BaGe₂In₄ (P4₂/mnm, #136) by r2SCAN meta-GGA => 4s-projected electron count per Ge site in the occupied bands 1.5, centre of gravity of the occupied Ge 4s states with respect to the Fermi energy -8.01 eV, 4p-projected electron count per Ge site in the occupied bands 2.9, centre of gravity of the occupied Ge 4p states with respect to the Fermi energy -2.83 eV
Fe₂O₇Y₂ (Fd-3m, #227) by r²SCAN+U => saturation magnetization 0.74 T, spin polarisation at the Fermi level 100 %
B₄CuLi₆O₁₀ (P-1, #2) by r²SCAN+U => mean net atomic charge of Li from Bader analysis 0.90 e, mean net atomic charge of Cu from Bader analysis 1.22 e, mean net atomic charge of B from Bader analysis 2.41 e, mean net atomic charge of O from Bader analysis -1.63 e
CHf₄NZn₂ (P-3m1, #164) by r2SCAN meta-GGA => volume 16 Å³/atom
Ca₃Na₂O₁₆Si₆ (P-1, #2), Ca antisite on the Na site, 2i site at (0.1, 0.37, 0.02), under the growth conditions most favorable for the defect by r²SCAN with HSE06 band edges => E_form at the VBM (q = +1) -3.84 eV
AgTe₂Tm (P-3m1, #164) by r²SCAN+rVV10 => bulk modulus B 57 GPa
InGaZnO₄ (indium gallium zinc oxide) (P2/m, #10), Mg atom occupying a Zn lattice site complexed with a Sn atom occupying an In lattice site, ordered alloy by r2SCAN meta-GGA => association energy ((Mg_Zn–Sn_In)⁺ from Mg_Zn⁰ + Sn_In⁺, isolated defects minus complex) 0.01 eV
Cs₂F₆Pd (Fm-3m, #225), conduction electrons by r²SCAN + SOC (remark: The electrons are so heavy that they may hop rather than move in bands, which the calculation assumes) => Seebeck coefficient at 900 K and a carrier concentration of 1e+18 cm⁻³ -820 μV K⁻¹, Seebeck coefficient at 900 K and a carrier concentration of 1e+19 cm⁻³ -622 μV K⁻¹, Seebeck coefficient at 900 K and a carrier concentration of 1e+20 cm⁻³ -423 μV K⁻¹, Seebeck coefficient at 900 K and a carrier concentration of 1e+21 cm⁻³ -222 μV K⁻¹
HgO₈RbRu₂ (C2/m, #12) by HSE06 hybrid DFT => calculated minimum direct energy gap 0.55 eV
AgS₂Y (C2, #5) by DFT (PBEsol) => ΔEf -1.4 eV/atom
YF₃ (yttrium trifluoride) (Pmmn, #59) by PET-OMAD-S (machine-learned potential) => volume 12 Å³/atom [measured: YF3 (Pnma): volume 11.96 Å³/atom (diffraction)]
Ca2Ni4ZnSb3 (P-4m2) by r2SCAN meta-GGA => mean Bader atomic volume of calcium 13.8 Å³, mean Bader atomic volume of nickel 16.2 Å³, mean Bader atomic volume of zinc 16.2 Å³, mean Bader atomic volume of antimony 25.8 Å³
CoHf₃Ni₂ (P4/mmm, #123) by r2SCAN meta-GGA => saturation magnetization 0.097 T, spin polarisation at the Fermi level 21 %
BiLiS₄Sr₂ (Imma, #74) by HSE06 hybrid DFT => calculated minimum direct energy gap 2.72 eV, calculated energy gap including spin-orbit interaction 2.13 eV, calculated minimum direct band gap with spin-orbit coupling 2.14 eV
AgScTi (Cmcm, #63) by r2SCAN meta-GGA => bare intraband plasma frequency ħω_p 3.05 eV, lowest of the three principal unscreened plasma energies 2.07 eV, lowest bulk plasmon energy 12.14 eV, negative of the ratio of the real to the imaginary part of the permittivity at 633 nm 0.15, fraction of incident sunlight absorbed by an opaque specimen 40 %, visible transmittance T_vis at a film thickness of 10 nm 24 %
infinite-layer CuO₂Sr (P4/mmm, #123) by PBEsol+U => ε(0) 17
SnVS3Se (P3m1) by rVV10 (remark: doubtful: the cell is unstable against strain in DFT) => elastic stiffness constant C11 70.28 GPa, elastic stiffness constant C12 40.12 GPa, elastic stiffness constant C13 11.17 GPa, elastic stiffness constant C33 34.88 GPa, elastic stiffness constant C44 -98.04 GPa
Cl₂FFe (Pnna, #52) by r²SCAN+U => calculated band gap Eg 2.0 eV
B2 TmZn by r²SCANh => elastic stiffness constant C33 110 GPa, elastic stiffness constant C44 59.9 GPa, elastic stiffness constant C66 59.9 GPa [measured: C44 52.2 GPa (300 K)]
In-Hf-Zn-O glass (cation ratio In:Hf:Zn = 66:28:6) by r²SCAN+rVV10 (remark: a learned potential made the glass) => average Born dynamical charge of hafnium 4.85 e, average Born dynamical charge of indium 3.31 e, average Born dynamical charge of oxygen -2.29 e, average Born dynamical charge of zinc 2.20 e
Mg₂S₄Si (I-42m, #121) by r2SCAN meta-GGA => elastic constant C11 59.9 GPa, elastic constant C12 25.3 GPa, elastic constant C13 34.3 GPa, elastic constant C33 45.2 GPa, elastic constant C44 24.8 GPa, elastic constant C66 17.4 GPa
CsF₁₄NO₂W₂ (P-1, #2) by the Bethe-Salpeter equation for an X-ray absorption spectrum (on r²SCAN's bands) => X-ray absorption cross section at the first maximum of the oxygen K edge from the Bethe–Salpeter equation 7.73 Mb
geversite (platinum diantimonide) by HSEsol => bulk modulus B 135 GPa
MnPSrZn (P4/nmm, #129) by r²SCAN+rVV10 => volume 22 Å³/atom